Computed values

| Compound | Space group | System | Functional | Remark | Result | experiment |
|---|---|---|---|---|---|---|
| CaAg4P2 (calcium silver phosphide) | R-3m | - | rMS-RPBEl | - | electronic density of states near the Fermi level (within about 0.2 eV) 0.103 states/eV per atom | - |
| Ba6Se4S | C2/m | - | r²SCAN+D3(BJ) | doubtful: it includes the strain energy of another functional's geometry | formation energy from the elements -2.2 eV/atom | - |
| intermetallic RhPdAgSn | F-43m | - | r²SCAN | - | Rh 4d projected DOS at the Fermi level (states/eV per Rh atom) 1.00; Pd 4d projected DOS at the Fermi level (states/eV per Pd atom) 0.36; Ag 4d projected DOS at the Fermi level (states/eV per Ag atom) 0.062; Sn 5s projected DOS at the Fermi level (states/eV per Sn atom) 0.051; Sn 5p projected DOS at the Fermi level (states/eV per Sn atom) 0.50 | - |
| TiNb4C4 (titanium niobium carbide) | I4/m | - | MACE-MPA-0 (machine-learned potential) | - | C44 120.3 GPa; Poisson's ratio (Hill) 0.263; polycrystalline longitudinal sound velocity 7.860 km s⁻¹; v_t (polycrystal) 4.460 km s⁻¹; Debye temperature from elastic constants 640.1 K | - |
| Al3CuIrLa3Ni | P-62m | - | GGA-PBEsol | - | formation energy from the elements -0.6 eV/atom | - |
| intermetallic SrAu3 | R-3m | (11-20) facet, 7.0 Å thick film | HSE06 | - | calculated band-gap energy 0.0 eV | - |
| LaAs2 (lanthanum arsenide) | P21/c | - | GGA-PBEsol | - | volume per atom 24 Å^3/atom | LaAs2 (Cc): volume = 24.90 Å³/atom (295 K, diffraction) |
| intermetallic SrPdZn2 | R-3m | - | r²SCAN | - | main component V_zz of the EFG tensor at Sr -3.91 ×10²¹ V/m²; electric field gradient asymmetry η at the strontium nucleus 0.00; absolute value of eQV_zz/h at the strontium nucleus 28.8 MHz; max. NQR freq. (Sr) 4.80 MHz; main component V_zz of the EFG tensor at Pd 5.51 ×10²¹ V/m²; electric field gradient asymmetry η at the palladium nucleus 0.00 | - |
| ZnWO4 (zinc tungsten oxide) | P2/c | - | BEEF-vdW, Reuss's bound, as under hydrostatic pressure | - | B_0 107 GPa | bulk modulus = 145 GPa (wolframite) |
| Cs2TaI6 | Fm-3m | (111) surface, 13.1 Å film | GGA-PBEsol | - | surface energy σ 0.1 J m-2 | - |
| intermetallic Mg4HfPd5 | P4/mmm | - | r²SCAN | - | volume per atom 16 Å^3/atom | - |
| Sc3VO7 (scandium vanadium oxide) | C2221 | hole transport | r²SCAN + spin-orbit coupling | - | Seebeck coefficient α for a doping density of 1e+18/cm³ at 900 K 777 μV/K; Seebeck coefficient α for a doping density of 1e+19/cm³ at 900 K 579 μV/K; Seebeck coefficient α for a doping density of 1e+20/cm³ at 900 K 383 μV/K; Seebeck coefficient α for a doping density of 1e+21/cm³ at 900 K 201 μV/K | - |
| InBi | P4/nmm | - | r²SCAN | - | energy below which phonons contribute half of the electrical resistivity at 77 K 4.8 meV | - |
| H as an interstitial at the interface of Mo(110) on 4H-SiC(0001) | - | 0.61×10¹⁴ per cm² | r²SCAN | an idealized interface; this method failed its lab check on Si and Ge | change in n-type Schottky barrier height (doped − undoped) 0.01 eV | - |
| CuInSe2 (copper indium selenide) | P3m1 | - | LDA (VWN) | - | calculated band-gap energy 0.0 eV | CuInSe2 (I-42d): band gap = 1.03 eV |
| ZrNbN3 (zirconium niobium nitride) | R3c | - | AFQMC on cohesion (against r²SCAN) | - | auxiliary-field quantum Monte Carlo correction to the cohesive energy 0.23 eV/atom | - |
| LaYCo4B4 (lanthanum yttrium cobalt boride) | P4/mmm | - | r²SCAN | - | 400–700 nm absorption cross section per volume of a sphere in water in the small-particle limit 19 μm²/μm³; 700–1350 nm absorption cross section per volume of a sphere in water in the small-particle limit 5.8 μm²/μm³ | - |
| Y2Si2O7(110) (thortveitite type)/CuZn(110) interface | - | - | r²SCAN+rVV10 | this method failed a lab check: a work of adhesion's change between two substrates | reversible work per unit area to separate the interface into two free surfaces 0.82 J m-2; work of adhesion (capped at twice the metal surface energy) 0.82 J m-2; equilibrium wetting angle θ_eq 119 degrees | - |
| C22H32MnN12O10 | P-1 | - | r²SCAN+rVV10 | - | site-projected magnetic moment of Mn 4.23 μB | - |
| AgFLaSb | P4/nmm | - | HSE06 | - | calculated band-gap energy 0.2 eV | - |
| HgZn3S4 | Cm | - | WC | - | formation energy from the elements -0.8 eV/atom | - |
| STeW | R3m | -1% (0001) biaxial strain | r²SCAN+rVV10 | - | calculated band-gap energy 0.4 eV | - |
| Hf0.75Sc0.25B2 | P6/mmm | randomly mixed alloy | r²SCAN | - | heat of mixing -19.7 meV/atom; enthalpic interaction parameter -0.315 eV per shared site; ρ 9.32 g/cm^3; excess volume relative to Vegard's law -0.2 % | - |
| Mg3Si6P8 | P4332 | C on P's site, site 8c at 0.35 0.35 0.35 | HSE06 | - | (+/-) charge transition level above the VBM 0.70 eV; (+/-) charge transition level below the CBM 1.99 eV | - |